Calculated properties

compound; symmetry; case; experimental value; theory; remark; result
C12H12N2O5SZn; P-1; -; -; r²SCAN+rVV10; -; "shortest H–O distance 0.96 angstrom; shortest H–C distance 1.08 angstrom; shortest N–C distance 1.33 angstrom; closest C–C contact distance 1.36 angstrom; shortest O–S distance 1.54 angstrom; shortest Zn–O distance 1.99 angstrom"
triclinic C16H20N8O8Zn; P-1; -; -; r²SCAN+rVV10; -; "mean atoms-in-molecules (AIM) charge on Zn 1.36 e; mean atoms-in-molecules (AIM) charge on C 0.70 e; mean atoms-in-molecules (AIM) charge on O -1.26 e; mean atoms-in-molecules (AIM) charge on N -1.32 e; mean atoms-in-molecules (AIM) charge on H 0.40 e"
RbTlO2; R-3m; on the lattice of RbLaO2; -; LAK; -; electron band mass 0.27 mₑ
monoclinic Ag2In5Mg4; P2/m; -; -; DFT (r2SCAN); -; "free-carrier plasma frequency 6.28 eV; RMS Fermi velocity 10.1 ×10⁵ m/s; bulk resistivity × electron mean free path 13.4 ×10⁻¹⁶ Ω m²; ω_p,min 5.61 eV; largest principal value of ω_p 7.17 eV; ρλ product along the best axis 11.2 ×10⁻¹⁶ Ω m²"
tetragonal CrIrNi2; I-4m2; -; -; DFT (r2SCAN); -; "Cr 3d orbital occupancy per atom 5.1; occupied Cr 3d band centre relative to E_F -2.36 eV; Ni 3d orbital occupancy per atom 8.8; occupied Ni 3d band centre relative to E_F -2.04 eV; Ir 5d orbital occupancy per atom 8.0; occupied Ir 5d band centre relative to E_F -3.53 eV"
BaRu2Ga3; Cmcm; -; -; DFT (r2SCAN); -; "shear modulus 32.9 GPa; elastic modulus 88.7 GPa; Poisson's ratio ν 0.35; density ρ 7.72 g cm⁻³; bulk modulus 93.3 GPa; universal anisotropy index (5G_V/G_R + K_V/K_R − 6) 2.2"
rhombohedral CoO8Pt3; R-3m; 600 K; -; r²SCAN+rVV10; -; "κ_lat 37 W/(m·K); monoisotopic lattice thermal conductivity 38 W/(m·K); κ_lat (grain size 100 nm) 20 W/(m·K); thermal diffusivity α (lattice only) 11 mm²/s; constant-volume volumetric heat capacity ρc_v 3.30 MJ/(m³ K); heat-capacity-weighted mean anharmonic linewidth relative to frequency (%) 0.64"
2H-MoS2; P63/mmc; (0001) surface; MoS2 (2H monolayer, P63/mmc): surface ionisation energy = 6.02 eV (monolayer, UPS); r²SCAN+D4; -; VBM depth below vacuum 5.68 eV
tetragonal Ag2HgO2; P43212; -; -; DFT (r2SCAN); -; theoretical smallest direct gap including spin–orbit coupling (SOC) 0.68 eV
ZnSc2O4; Fd-3m; -; -; AMSET without the carriers' screening of phonons (r²SCAN's bands fitted to HSE06's, with spin-orbit coupling); -; "Fröhlich scattering fraction for holes in the impurity-free crystal at 600 K 98 %; AMSET p-type PF_best/PF_worst at 600 K and the optimal doping for the best axis 1.0; peak thermoelectric power factor (PF) for holes along the most favorable axis calculated with AMSET at 600 K 7.0 μW/(cm K²); p-type conductivity at p = 10¹⁹ cm⁻³ and 600 K (AMSET) 4 S/cm; hole mobility at p = 10¹⁹ cm⁻³ and 600 K (AMSET) 2 cm²/Vs"
tetragonal SSr2Te; P4/nmm; -; -; hybrid DFT (HSE06); -; electron band mass 0.24 mₑ
SrCa2Zn2; C2/m; -; -; DFT-PBEsol; -; average DOS within approximately ±0.4 eV of the Fermi level 0.866 states/eV per atom
orthorhombic Ba4O10PtTi2; Cmce; -; -; DFT (r2SCAN); -; "Δa/a_0 in percent at a ΔV/V_0 of 1% 0.28; relative change in lattice constant b (%) for a volume expansion of 1% 0.30; percentage lattice strain Δc/c at 1% volume dilatation 0.42"
Li3IBr2; Cc; -; -; r²SCAN+rVV10; -; formation energy from the elements -1.60 eV atom⁻¹
trigonal AlKMo2O8; P-3m1; electron transport; -; r²SCAN + SOC; The electrons are so heavy that they may hop rather than move in bands, which the calculation assumes; "S at carrier concentration 1e+18 cm⁻³ and T = 600 K -851 μV K⁻¹; S at carrier concentration 1e+19 cm⁻³ and T = 600 K -653 μV K⁻¹; S at carrier concentration 1e+20 cm⁻³ and T = 600 K -454 μV K⁻¹; S at carrier concentration 1e+21 cm⁻³ and T = 600 K -254 μV K⁻¹"
tetragonal AgPt2Sc; P4/mmm; -; -; DFT (r2SCAN); -; bulk modulus B_0 175 GPa
Zn4TeSe3; P-43m; -; -; r²SCAN+rVV10; -; "elastic modulus c11 86.5 GPa; elastic modulus c12 51.4 GPa; elastic modulus c44 38.9 GPa"
monoclinic Cl6CuRhTl; C2; -; -; r²SCAN+rVV10; -; "copper site moment 0.58 μ_B; rhodium site moment 0.03 μ_B"
Hg2SnCl6; C2/c; -; -; r²SCAN+rVV10; -; "EFG V_zz (Sn) -10.7 ×10²¹ V/m²; EFG asymmetry parameter η at the Sn site 0.15"
monoclinic AlBrS; C2/m; -; -; rev-vdW-DF2; -; atomic volume 25.7 Å3/atom
trigonal Ba3SSe2; P-3m1; 300 K; -; r²SCAN+rVV10; -; "median free path ℓ of the phonons that carry heat 32 nm; median group speed of heat-conducting phonon modes 1.8 km s⁻¹; median τ of heat-carrying phonons 17 ps"
tetragonal Ge2Hf3; P4/mbm; -; -; MS1; -; average DOS within approximately ±0.2 eV of the Fermi level 0.702 states/eV per atom
rhombohedral Bi2Pb6S7Se2; R-3m; -; -; r²SCAN+rVV10; -; "EFG V_zz (Bi) -0.16 ×10²¹ V/m²; EFG asymmetry parameter η at the Bi site 0.00; absolute value of the nuclear quadrupole coupling constant of bismuth 1.64 MHz; highest pure quadrupole resonance frequency of bismuth 0.273 MHz; EFG V_zz (Se) -4.79 ×10²¹ V/m²; EFG asymmetry parameter η at the Se site 0.00"
tetragonal GaNaS2; I4/mcm; -; -; DFT (r2SCAN); doubtful; electron band mass 0.26 mₑ